Simulation summary

(101) anti-Ruddlesden-Popper Ba4Sb2O surface, a half layer of BaO termination above Ba, from the bulk band edges | HSE06 | E_vac − E_CBM 1.3 eV
(001) AgAlSiSe4 surface in I-4, a half layer of Al termination above 2 Se, from the bulk band edges | r²SCAN+rVV10 | E_vac − E_CBM 3.6 eV
AmNi2GeP in I4mm | r2SCAN | unsigned on-site spin magnetic moment (Am, w/ SOC) 6.02 Bohr magnetons
C8H2CdCl2O4 in P21/c | r²SCAN+rVV10 | occupation n_4d per Cd atom 10 | occupied Cd 4d band centre relative to the VBM -6.29 eV | occupation n_1s per H atom 0.7 | occupied H 1s band centre relative to the VBM -5.66 eV | occupation n_2p per C atom 2.5 | occupied C 2p band centre relative to the VBM -5.06 eV
baddeleyite-type NbNO in P21/c, +0.5% biaxial strain in the (010) plane | PBEsol (remark: without LO-TO splitting) | highest-frequency Γ mode without LO–TO splitting 791 cm^-1
KNa2AgBr4 (potassium sodium silver bromide) in Cmcm | r²SCAN+rVV10 | m*_DOS (electrons) 0.38 m_0 | effective density of states at the conduction band edge at 300 K 5.9e+18 cm^-3 | energy of the next conduction band above the lowest one 0.60 eV | effective mass of a hole (m*h) 2.5 m_0 | hole density-of-states effective mass 4.2 m_0 | effective valence band density of states (300 K) 2.2e+20 cm^-3
amorphous Ta0.58Bi0.19Ti0.16Ba0.07O2.125 | r²SCAN+rVV10 (remark: a learned potential made the glass; this method failed its lab check; its conductivities tend to be low) | vibrational thermal conductivity at 600 K in the Allen–Feldman model 0.764 W/(m·K)
HfIrAl intermetallic in P-62m | r2SCAN | enthalpy of formation -1.0 eV/atom
C30H30Er2N2O16 in P-1 | r²SCAN+rVV10 | electron effective mass m* 46.00 m_0
Na2LaNdSe4 (sodium lanthanum neodymium selenide) in P2/m | r²SCAN+rVV10 | hole effective mass perpendicular to the bc plane 0.68 m_0 | hole effective mass along the c axis 2.1 m_0 | mh* (∥ b) 2.1 m_0
NdPd2Si2 (neodymium palladium silicide) in I4/mmm | r2SCAN | reflectance (λ = 450 nm) 35 % | reflectance (λ = 550 nm) 49 % | reflectance (λ = 633 nm) 55 % | reflectance (λ = 650 nm) 57 %
SrYAl3O7 (strontium yttrium aluminum oxide) in Cmm2 | r2SCAN (remark: signs depend on the cell's orientation) | 33 component of the linear electro-optic tensor r 0.69 pm/V | 13 component of the linear electro-optic tensor r 0.46 pm/V | 51 component of the linear electro-optic tensor r 0.22 pm/V | 23 component of the linear electro-optic tensor r 0.18 pm/V | 42 component of the linear electro-optic tensor r -0.17 pm/V
ThPt2B2C in I4/mmm | r2SCAN | imaginary part of the interband dielectric function at 3 eV 11 | imaginary part of the interband dielectric function at 5 eV 8.3
Cd3SeS2 in Fdd2, S_Cd, site 16b at 0.01 0.08 0.5 | HSE06 | trap level Et − Ev (-1/-2) 1.78 eV | trap depth Ec − Et (-1/-2) 0.11 eV
filled skutterudite CeFe4P12 | PBE+U | magnetic moment per atom 0.0 μB per atom
CuRhSe4 (copper rhodium selenide) in P2/m | r2SCAN | bulk modulus 50 GPa
Sc4GeSe3 in I4/mmm | r2SCAN | modulus of rigidity (G) 55.7 GPa | modulus of elasticity 137 GPa | Poisson's ratio (μ) 0.23 | mass density 4.95 g cm⁻³ | bulk modulus 85.2 GPa | Ranganathan–Ostoja-Starzewski anisotropy index 0.58
Ba2GeTe2F2 in P-4m2 | r²SCAN+rVV10 shifted to the HSE06 gap | refractive index perpendicular to the c axis at 589 nm 3.43 | refractive index nc at 589 nm 3.05
ZrP (zirconium phosphide) in R3m, Sb_P (site 2 of 2), 1 in 14 | HSE06 | average DOS within approximately ±0.4 eV of the Fermi level 0.243 states/eV per atom
HgScAlSe2Te2 in C2 | PBE0-1/3 | calculated energy gap 2.7 eV
(10-10) CoC6N6H3 surface in P-31m, no spin | r²SCAN+rVV10 (remark: may be polar) | specific surface energy 1.0 J m⁻²
GaPO3ClF in P3 | HSE06 | calculated energy gap 6.5 eV
UPdPt6 intermetallic in P4/mmm | r2SCAN | principal EFG component Vzz at the Pd site -2.13 ×10²¹ V/m² | (Vxx − Vyy)/Vzz at the Pd site 0.24 | magnitude of CQ(Pd) 33.9 MHz | highest zero-field quadrupole resonance frequency of the Pd nuclei 10.1 MHz
RbBe2F5 in C2, holes | r²SCAN+SOC (remark: The holes are so heavy that they may hop rather than move in bands, which the calculation assumes) | maximum power factor per unit relaxation time (PF/τ) at 300 K 14 ×10¹⁰ W/(m K² s) | maximum power factor per unit relaxation time (PF/τ) at 600 K 13 ×10¹⁰ W/(m K² s) | maximum power factor per unit relaxation time (PF/τ) at 900 K 12 ×10¹⁰ W/(m K² s)
AgCo2Al3 intermetallic in P4/mmm | LDA | calculated energy gap 0.0 eV
CaPtWO6 (calcium platinum tungsten oxide) in P312 | LDA | frequency of the lowest Γ-point optical mode (negative values denote imaginary frequencies) 105.5 cm^-1 | one-third of the trace of the high-frequency dielectric tensor 5.585 | n∞ (orientational average) 2.363 | refractive index difference ne − no -0.604
zinc-blende AlP in F-43m | r²SCAN+D3 | calculated energy gap 1.9 eV [observed: band gap = 2.45 eV (300 K, indirect absorption edge)]
BaSbAsO6 in P312, at 8 GPa | SevenNet-l3i5+D3(BJ) (machine-learned potential) | frequency of the lowest Γ-point optical mode (negative values denote imaginary frequencies) 113.3 cm^-1
(1-12) Ge4Se3S surface in P-1, SeS termination above 2 Se and 4 Ge | r²SCAN+rVV10 | filled surface-state position with respect to the VB maximum 0.12 eV | directionally averaged tensile surface stress 0.2 N/m
HgCd7Te8 (mercury cadmium telluride) in F-43m, Te_i | r²SCAN+rVV10 with HSE06 band edges | photoluminescence linewidth at 300 K for recombination of a conduction-band electron with the defect in charge state +1 0.21 eV
Ti5Pt4NiGe5 (titanium platinum nickel germanide) in R3m, at 1.5 GPa | PBEsol | hole conductivity effective mass (directional harmonic mean) 0.805 m_0
Ba4IrO6 (barium iridium oxide) in R-3c | r²SCAN and HSE06 | static relative permittivity 18